Task: estimate the MACE-MPA-0 (machine-learned potential) result for Zn$_{2}$SnTe$_{3}$ [P$\bar{3}$m1] (remark: without LO-TO splitting).
Answer: highest zone-center phonon frequency 127 cm-1

Task: estimate the r2SCAN meta-GGA result for kesterite copper zinc tin sulfide (remark: without LO-TO splitting).
Answer: highest zone-center phonon frequency 344 cm-1
As measured, Cu2ZnSnS4 (I-4) has a highest zone-centre phonon of 352 cm⁻¹ (single crystal, polarised Raman scattering).

Task: estimate the r2SCAN meta-GGA result for Cu2ZnSnSe3Te [Cm] (+1.2% biaxial strain in the (001) plane) (remark: without LO-TO splitting).
Answer: highest zone-center phonon frequency 216 cm-1

Q: What does PET-OMAD-S (machine-learned potential) give for BaCaZn [I4mm] (remark: without LO-TO splitting)?
A: The highest zone-center phonon frequency is 142 cm-1.

Q: What does r2SCAN meta-GGA give for gadolinium hafnate [C2/m] (remark: without LO-TO splitting)?
A: The highest zone-center phonon frequency is 839 cm-1.
In the lab, Gd2Hf2O7 (Fd-3m) shows a highest zone-centre phonon of 767 cm⁻¹ (powder, Raman).

Q: What does r2SCAN meta-GGA give for TiSi$_{3}$C$_{4}$ [R3m] (remark: without LO-TO splitting)?
A: The highest zone-center phonon frequency is 874 cm-1.

Task: estimate the DFT (PBEsol) result for Ca$_{3}$SiO [Imma] (-3.6% [010] uniaxial strain) (remark: without LO-TO splitting).
Answer: highest zone-center phonon frequency 459 cm-1

Q: What does PET-OMAD-S (machine-learned potential) give for Be$_{2}$Si$_{2}$P$_{3}$Sb [C2] (remark: without LO-TO splitting)?
A: The highest zone-center phonon frequency is 589 cm-1.